According to SevenNet-l3i5 (machine-learned potential), monoclinic PbCl2 (P21/m, No. 11) has a min. optical phonon freq. at Γ (imag. as negative) of 33.67 cm-1. At the r2SCAN level, monoclinic Ba3SrRu2O9 (C2/c, No. 15) shows a theoretical minimum direct band gap of 1.49 eV. According to r²SCAN+U, monoclinic Mo2O5 (C2/c, No. 15) has a max. AM spin splitting of 0.85 eV, an avg. altermagnetic splitting ΔE_avg of 0.263 eV and a stabilization energy of the best altermagnetic state over the best non-altermagnetic state of 0.5 meV per magnetic atom. At the r²SCAN + spin-orbit coupling level, holes in Ca2SeS (R-3m) shows a Seebeck coefficient α for a doping density of 1e+18/cm³ at 600 K of 580 μV/K, a Seebeck coefficient α for a doping density of 1e+19/cm³ at 600 K of 385 μV/K, a Seebeck coefficient α for a doping density of 1e+20/cm³ at 600 K of 207 μV/K and a Seebeck coefficient α for a doping density of 1e+21/cm³ at 600 K of 83 μV/K. At the r2SCAN level, tetragonal Sc2TiCu (P4/mmm, No. 123) shows an interband part of Im ε(ω) at a photon energy of 3 eV of 8.7 and an interband part of Im ε(ω) at a photon energy of 5 eV of 5.7. At the HSE06 level, orthorhombic SrIn2O4 (Pnma, No. 62) shows a κph at 300 K along the most thermally conductive direction, from the BTE at the HSE06 level of 9.60 W/(m K) and an increase in lattice thermal conductivity on isotopic purification at 300 K (HSE06) of 0.51 %. According to r²SCAN+U, rhombohedral LaCoO3 has an ω_max of 688 cm-1, a mean phonon frequency of 325 cm-1, a Debye temp. (from avg. phonon frequency) of 623 K, a largest gap in the vibrational density of states (VDOS) of 74 cm-1, a ZPE of 60.4 meV per atom and a heat capacity per unit mass at constant volume and 298 K of 0.405 J g⁻¹ K⁻¹. In the lab, it shows a Debye temperature of 480 K. According to r²SCAN+rVV10 with HSE06 band edges, the W (110)/Sc2O3 (110) interface has a barrier height ΦBn of 1.70 eV. At the r2SCAN level, orthorhombic Zr2TiRh3 (Immm, No. 71) shows a ΔEf of -0.89 eV atom⁻¹. At the HSEsol level, pyrite-type PtSb2 (Pa-3, No. 205) shows an effective isotropic shear modulus μ of 78.8 GPa, an orientation-averaged Young's modulus of 198 GPa, a Poisson's ratio of a randomly oriented polycrystal of 0.255, a single-crystal elastic constant C11 of 278 GPa, a single-crystal elastic constant C12 of 63.2 GPa and a single-crystal elastic constant C13 of 63.2 GPa. In the lab, PtSb2 (Pa-3) shows a C11 of 260 GPa (pyrite, single crystal, 298 K, ultrasonic pulse-echo) and a C12 of 68 GPa (pyrite, single crystal, 298 K, ultrasonic pulse-echo). According to HSE06, Cs2NbCl6 (Fm-3m) has a theoretical electronic band gap of 1.59 eV. At the r2SCAN level, triclinic CsPb2MnBr8 (P-1, No. 2) shows a magnetic ordering temperature in the mean-field approximation of 296 K, a Curie–Weiss θ of 296 K and a magnon bandwidth of 77 meV. According to r2SCAN, orthorhombic Pd8Sn2B (Immm, No. 71) has an interband part of Im ε(ω) at a photon energy of 0.5 eV of 71, an interband part of Im ε(ω) at a photon energy of 0.75 eV of 50, an interband part of Im ε(ω) at a photon energy of 1 eV of 30, an interband part of Im ε(ω) at a photon energy of 1.25 eV of 21, an interband part of Im ε(ω) at a photon energy of 1.5 eV of 18 and an interband part of Im ε(ω) at a photon energy of 2 eV of 14. At the MACE-MPA-0 (machine-learned potential) level, tetragonal WCo3 (P4/mmm, No. 123) shows a volume per atom of 12.1 A^3/atom. In experiments on WCo3 (P63/mmc), the volume is 11.69 Å³/atom (diffraction). At the PBEsol+SOC level, the hexagonal MnAl6Si2(10-10) surface (P-62m, No. 189) (film thickness 5.9 Å) shows a work function Φ of 4.19 eV. At the r2SCAN level, triclinic Na2S2O8 (P-1, No. 2) shows a ΔEf of -1.53 eV atom⁻¹.